GeSi3O8 [C2] was studied in rigid-ion Morse (force field), where its mean atomic volume equals 14.5 Å^3/atom.
Ta$_3$VSe$_{10}$ [Cm] (-1% equibiaxial strain in (001)) was studied in PBEsol, where its mean atomic volume equals 27.9 Å^3/atom.
Ba$_2$TaO$_3$N [I4mm] was studied in r2SCAN, where its mean atomic volume equals 16.4 Å^3/atom.
When TaMn2 (P63/mmc) is measured, the volume is 13.26 Å³/atom (diffraction). TaMn$_2$ Laves phase was studied in r2SCAN, where its mean atomic volume equals 14.2 Å^3/atom.